{"compound": "SrMg22Ga6", "space_group": "Fm-3m", "method": "r2SCAN", "hull distance [meV atom⁻¹]": 51, "crystal binding energy relative to isolated atoms [eV/atom]": 2.03, "DOS(EF) [per eV per atom]": 0.31, "γ_bare [mJ/(mol K²)]": 21.5, "calculated density [g/cm³]": 2.64}
{"compound": "Nb1 O1 Zr3", "space_group": "Pm-3m, no. 221", "method": "r2SCAN", "hull distance [meV atom⁻¹]": 96, "crystal binding energy relative to isolated atoms [eV/atom]": 6.39, "DOS(EF) [per eV per atom]": 0.54, "γ_bare [mJ/(mol K²)]": 6.40, "calculated density [g/cm³]": 7.03}
{"compound": "ZrPtGa5", "space_group": "P4/mmm", "method": "r2SCAN", "hull distance [meV atom⁻¹]": 66, "crystal binding energy relative to isolated atoms [eV/atom]": 4.15, "DOS(EF) [per eV per atom]": 0.37, "γ_bare [mJ/(mol K²)]": 6.09, "calculated density [g/cm³]": 8.69, "heat of formation with spin-orbit effects included [eV/atom]": -0.496}
{"compound": "Ge1 In2 Pd1 Sr1", "space_group": "I4mm, no. 107", "method": "r2SCAN", "hull distance [meV atom⁻¹]": 0.0, "crystal binding energy relative to isolated atoms [eV/atom]": 3.55, "DOS(EF) [per eV per atom]": 0.34, "γ_bare [mJ/(mol K²)]": 4.05, "calculated density [g/cm³]": 6.98}
{"compound": "Rh5 Ta1 Ti6", "space_group": "Immm, no. 71", "method": "r2SCAN", "hull distance [meV atom⁻¹]": 18, "crystal binding energy relative to isolated atoms [eV/atom]": 5.97, "DOS(EF) [per eV per atom]": 0.67, "γ_bare [mJ/(mol K²)]": 19.0, "calculated density [g/cm³]": 9.06, "heat of formation with spin-orbit effects included [eV/atom]": -0.696}
{"compound": "Sn1 V1 W1", "space_group": "I4/mmm, no. 139", "method": "r2SCAN", "hull distance [meV atom⁻¹]": 87, "crystal binding energy relative to isolated atoms [eV/atom]": 5.31, "DOS(EF) [per eV per atom]": 0.53, "γ_bare [mJ/(mol K²)]": 3.75, "calculated density [g/cm³]": 10.88, "heat of formation with spin-orbit effects included [eV/atom]": -0.001}
{"compound": "Cu3 Ge1 Se4", "space_group": "I-42m, no. 121", "method": "r2SCAN", "hull distance [meV atom⁻¹]": 0.0, "crystal binding energy relative to isolated atoms [eV/atom]": 3.52, "DOS(EF) [per eV per atom]": 0.52, "γ_bare [mJ/(mol K²)]": 9.84, "calculated density [g/cm³]": 5.70}
{"compound": "Au1 Pd5 Pt6", "space_group": "Immm, no. 71", "method": "r2SCAN", "hull distance [meV atom⁻¹]": 34, "crystal binding energy relative to isolated atoms [eV/atom]": 4.85, "DOS(EF) [per eV per atom]": 1.58, "γ_bare [mJ/(mol K²)]": 44.8, "calculated density [g/cm³]": 17.2, "heat of formation with spin-orbit effects included [eV/atom]": -0.026}
{"compound": "As5 S1 Sc6", "space_group": "C2/m, no. 12", "method": "r2SCAN", "hull distance [meV atom⁻¹]": 0.0, "crystal binding energy relative to isolated atoms [eV/atom]": 5.16, "DOS(EF) [per eV per atom]": 0.18, "γ_bare [mJ/(mol K²)]": 5.2, "calculated density [g/cm³]": 4.67}
{"compound": "BaTiPt", "space_group": "P4/nmm", "method": "r2SCAN", "hull distance [meV atom⁻¹]": 113, "crystal binding energy relative to isolated atoms [eV/atom]": 4.79, "DOS(EF) [per eV per atom]": 1.24, "γ_bare [mJ/(mol K²)]": 8.73, "calculated density [g/cm³]": 7.94, "heat of formation with spin-orbit effects included [eV/atom]": -0.657}
{"compound": "Ca2 Ga3 Zn1", "space_group": "Fmmm, no. 69", "method": "r2SCAN", "hull distance [meV atom⁻¹]": 19, "crystal binding energy relative to isolated atoms [eV/atom]": 2.89, "DOS(EF) [per eV per atom]": 0.33, "γ_bare [mJ/(mol K²)]": 4.68, "calculated density [g/cm³]": 4.58}
{"compound": "Cu1 Ir1 Sn4", "space_group": "I41/amd, no. 141", "method": "r2SCAN", "hull distance [meV atom⁻¹]": 46, "crystal binding energy relative to isolated atoms [eV/atom]": 4.11, "DOS(EF) [per eV per atom]": 0.29, "γ_bare [mJ/(mol K²)]": 4.08, "calculated density [g/cm³]": 9.33, "heat of formation with spin-orbit effects included [eV/atom]": -0.094}
{"compound": "Sr", "space_group": "P63/mmc, no. 194", "method": "r2SCAN", "hull distance [meV atom⁻¹]": 0.0, "crystal binding energy relative to isolated atoms [eV/atom]": 1.81, "DOS(EF) [per eV per atom]": 1.17, "γ_bare [mJ/(mol K²)]": 2.75, "calculated density [g/cm³]": 2.56, "experiment": "Sr (Fm-3m): cohesive energy 164 kJ/mol (0 K), Sommerfeld coefficient 3.6 mJ/(mol K²) (from the heat capacity); Sr (α (fcc), Fm-3m): density 2.6 g/cm³"}
{"compound": "Cu1 Er1 Ge1", "space_group": "P63mc, no. 186", "method": "r2SCAN", "hull distance [meV atom⁻¹]": 0.0, "DOS(EF) [per eV per atom]": 0.12, "γ_bare [mJ/(mol K²)]": 0.87, "calculated density [g/cm³]": 9.24}
{"compound": "Co2 P1", "space_group": "Pm, no. 6", "method": "r2SCAN", "hull distance [meV atom⁻¹]": 59, "crystal binding energy relative to isolated atoms [eV/atom]": 4.68, "DOS(EF) [per eV per atom]": 0.16, "γ_bare [mJ/(mol K²)]": 1.17, "calculated density [g/cm³]": 7.77, "experiment": "Co2 P1 (Pnma): density 7.55 g/cm³ (theoretical density)"}
{"compound": "Al1 Cu1 Sc2", "space_group": "P4/mmm, no. 123", "method": "r2SCAN", "hull distance [meV atom⁻¹]": 13, "crystal binding energy relative to isolated atoms [eV/atom]": 4.27, "DOS(EF) [per eV per atom]": 0.63, "γ_bare [mJ/(mol K²)]": 5.88, "calculated density [g/cm³]": 4.11}
{"compound": "Sr2Ga5Ge3", "space_group": "P-4m2", "method": "r2SCAN", "hull distance [meV atom⁻¹]": 85, "crystal binding energy relative to isolated atoms [eV/atom]": 3.30, "DOS(EF) [per eV per atom]": 0.25, "γ_bare [mJ/(mol K²)]": 5.9, "calculated density [g/cm³]": 5.66}
{"compound": "Ca5Mg3", "space_group": "P4/mmm", "method": "r2SCAN", "hull distance [meV atom⁻¹]": 18, "crystal binding energy relative to isolated atoms [eV/atom]": 2.00, "DOS(EF) [per eV per atom]": 0.90, "γ_bare [mJ/(mol K²)]": 16.96, "calculated density [g/cm³]": 1.65}
{"compound": "cubic Laves phase CuBe2", "method": "r2SCAN", "hull distance [meV atom⁻¹]": 0.0, "crystal binding energy relative to isolated atoms [eV/atom]": 3.98, "DOS(EF) [per eV per atom]": 0.14, "γ_bare [mJ/(mol K²)]": 1.02, "calculated density [g/cm³]": 5.11}
{"compound": "Ag1 Al1 La1", "space_group": "C2/m, no. 12", "method": "r2SCAN", "hull distance [meV atom⁻¹]": 31, "crystal binding energy relative to isolated atoms [eV/atom]": 3.87, "DOS(EF) [per eV per atom]": 0.66, "γ_bare [mJ/(mol K²)]": 4.68, "calculated density [g/cm³]": 6.22}
{"compound": "V2Co2Pd", "space_group": "P4/mbm", "method": "r2SCAN", "hull distance [meV atom⁻¹]": 91, "crystal binding energy relative to isolated atoms [eV/atom]": 4.68, "DOS(EF) [per eV per atom]": 0.67, "γ_bare [mJ/(mol K²)]": 7.85, "calculated density [g/cm³]": 8.83}
{"compound": "La4Ni3Sb8", "space_group": "I-42m", "method": "r²SCAN+rVV10", "hull distance [meV atom⁻¹]": 15, "crystal binding energy relative to isolated atoms [eV/atom]": 4.51, "DOS(EF) [per eV per atom]": 0.52, "γ_bare [mJ/(mol K²)]": 18.6, "calculated density [g/cm³]": 7.35, "heat of formation with spin-orbit effects included [eV/atom]": -0.912}
{"compound": "Al3 Ir2 Y1", "space_group": "P6/mmm, no. 191", "method": "r2SCAN", "hull distance [meV atom⁻¹]": 87, "crystal binding energy relative to isolated atoms [eV/atom]": 5.76, "DOS(EF) [per eV per atom]": 0.39, "γ_bare [mJ/(mol K²)]": 5.58, "calculated density [g/cm³]": 8.99, "heat of formation with spin-orbit effects included [eV/atom]": -0.893}
{"compound": "Cr2 Na2 Se6 V1", "space_group": "C2/m, no. 12", "method": "r2SCAN", "hull distance [meV atom⁻¹]": 25, "crystal binding energy relative to isolated atoms [eV/atom]": 3.64, "DOS(EF) [per eV per atom]": 0.23, "γ_bare [mJ/(mol K²)]": 5.9, "calculated density [g/cm³]": 4.61}